Computed values

## Mg3HgS4 in P-43m, +2% biaxial strain parallel to (110)
r2SCAN meta-GGA results
remark: without LO-TO splitting
highest zone-center phonon frequency: 333 cm-1

## PdSiTe3 in C2/m
r²SCAN+rVV10 results
remark: without LO-TO splitting
highest zone-center phonon frequency: 388 cm-1

## NbCoAg in P63/mmc
r2SCAN meta-GGA results
remark: without LO-TO splitting
highest zone-center phonon frequency: 231 cm-1

## ScCrO3 in Pnma
r²SCAN+U results
remark: without LO-TO splitting
highest zone-center phonon frequency: 714 cm-1

## theta-Al2O3, under 4.5 GPa
DFT (PBEsol) results
remark: without LO-TO splitting
highest zone-center phonon frequency: 838 cm-1
observed: Al2O3 (corundum, R-3c) at ambient pressure: highest zone-centre phonon = 751 cm⁻¹ (ceramic, Raman backscattering)

## Li2NiO2 in R-3m
r2SCAN meta-GGA results
remark: without LO-TO splitting
highest zone-center phonon frequency: 574 cm-1

## LuInSe2 in R-3m
DFT (PBEsol) results
remark: without LO-TO splitting
highest zone-center phonon frequency: 165 cm-1

## Mg2SiO4 in P-3m1, +2.4% uniaxial strain parallel to [11-20]
DFT (PBEsol) results
remark: without LO-TO splitting
highest zone-center phonon frequency: 954 cm-1
observed: unstrained Mg2SiO4 (Fd-3m): highest zone-centre phonon = 834 cm⁻¹ (Raman)

## BSeF in R3m
r²SCAN+D3(BJ) results
remark: without LO-TO splitting
highest zone-center phonon frequency: 1207 cm-1

## Cr2MoVN4 in P3m1, +2.4% biaxial strain parallel to (0001)
MACE-MPA-0 (machine-learned potential) results
remark: without LO-TO splitting
highest zone-center phonon frequency: 537 cm-1

## CoCuAl2 in Cmme
DFT (PBEsol) results
remark: without LO-TO splitting
highest zone-center phonon frequency: 524 cm-1

## rhombohedral InSe, under 6 GPa
rev-vdW-DF2 results
remark: without LO-TO splitting
highest zone-center phonon frequency: 243 cm-1
observed: InSe (gamma (layered), R3m) at ambient pressure: highest zone-centre phonon = 227 cm⁻¹ (Raman)

## TaWGeSi3 in P4mm, -0.8% biaxial strain parallel to (100)
DFT (PBEsol) results
remark: without LO-TO splitting
highest zone-center phonon frequency: 394 cm-1

## stannite Cu2HgSnS4, +2% uniaxial strain parallel to [110]
N12 results
remark: without LO-TO splitting
highest zone-center phonon frequency: 342 cm-1

## InAl3As4 in P-43m, -1.6% uniaxial strain parallel to [001]
DFT (PBEsol) results
remark: without LO-TO splitting
highest zone-center phonon frequency: 363 cm-1

## CsCl-type TiRu, -3% uniaxial strain parallel to [111]
HSE06 hybrid DFT results
remark: without LO-TO splitting
highest zone-center phonon frequency: 255 cm-1

## TaNiS5 in Cmcm
r²SCAN+rVV10 results
remark: without LO-TO splitting
highest zone-center phonon frequency: 366 cm-1

## Sc2Au2Zn3 in C2/m
PET-OMAD-S (machine-learned potential) results
remark: without LO-TO splitting
highest zone-center phonon frequency: 224 cm-1

## tetragonal perovskite SrHfO3, +0.75% biaxial strain parallel to (110)
DFT (PBEsol) results
remark: without LO-TO splitting
highest zone-center phonon frequency: 804 cm-1

## MnTa2O6 in C2/m, fixed MnV2O6 cell
DFT (PBEsol) results
remark: without LO-TO splitting
highest zone-center phonon frequency: 908 cm-1

## Cs2CoSe2 in Ibam
r²SCAN+rVV10 results
remark: without LO-TO splitting
highest zone-center phonon frequency: 233 cm-1

## Fe7Ir in Im-3m
r2SCAN meta-GGA results
remark: without LO-TO splitting
highest zone-center phonon frequency: 310 cm-1

## B2 CoAl, +1% biaxial strain parallel to (111)
r2SCAN meta-GGA results
remark: without LO-TO splitting
highest zone-center phonon frequency: 352 cm-1

## ZnCd4S2Se3 in R3m, -1% biaxial strain parallel to (0001)
HSE06 hybrid DFT results
remark: without LO-TO splitting
highest zone-center phonon frequency: 299 cm-1